Ni4Cu4Zn in I4/mmm by DFT-r2SCAN => compression modulus 183 GPa
BaAgCuPb2 in P4/nmm, no. 129 by PET-MAD-S 1.6 (machine-learned potential) => compression modulus 49 GPa
Cu5ZnGe6O18 in P2/m by DFT-r2SCAN => compression modulus 47 GPa
Ba8Sc2Cr4Hf5V2As2O20 in P4/mmm, no. 123 by DFT-PBEsol => compression modulus 133 GPa
Ca2Pd2Cu in Immm, no. 71 by DFT-r2SCAN => compression modulus 73 GPa
Sc3Pt2Sn3 in P-62m, no. 189 by DFT-r2SCAN => compression modulus 103 GPa
Y4PtTe2S in P2/m, no. 10 by r²SCAN+rVV10 => compression modulus 70 GPa
CuSbSe in Pmn21, no. 31 by DFT-r2SCAN => compression modulus 73 GPa
NdB4 in P4/mbm, no. 127 by DFT-r2SCAN => compression modulus 180 GPa
Ca2GeS3 in Immm, no. 71 by DFT-r2SCAN => compression modulus 63 GPa
La2AgAuGe2 in P3m1, no. 156 by DFT-r2SCAN => compression modulus 80 GPa
CdMg5S6 in P3m1, no. 156 by DFT-r2SCAN => compression modulus 61 GPa
Pr4NS3Cl3 in P63mc, no. 186 by DFT-r2SCAN => compression modulus 62 GPa
FeCoAl2 in Pmma, no. 51 by DFT-r2SCAN => compression modulus 138 GPa
scheelite-type ZrGeO4 by BEEF-vdW => compression modulus 197 GPa [measured: bulk modulus = 238 GPa (high-pressure angle-dispersive powder X-ray diffraction)]
delta-GeS2 by r²SCAN+rVV10 => compression modulus 18 GPa [measured: GeS2 (amorphous): bulk modulus = 13.5 GPa]
eulytine (Bi4Si3O12) by MS2 => compression modulus 64 GPa
BaPbGe2O6 in Fm-3m, no. 225 by MACE-MPA-0 (machine-learned potential) => compression modulus 159 GPa
Zr2CO in R-3m by DFT-r2SCAN => compression modulus 209 GPa
Hf6FeAl2 in P-62m, no. 189 by DFT-r2SCAN => compression modulus 117 GPa
NbPd2Cu in I4/mmm, no. 139 by DFT-r2SCAN => compression modulus 204 GPa
Nb36Ga17C18As in P-6m2, no. 187 by DFT-r2SCAN => compression modulus 189 GPa
BaPt3P2 in C2/m, no. 12 by DFT-r2SCAN => compression modulus 113 GPa
NaLa2AgTe4 in P2/m, no. 10 by MACE-MPA-0 (machine-learned potential) => compression modulus 30 GPa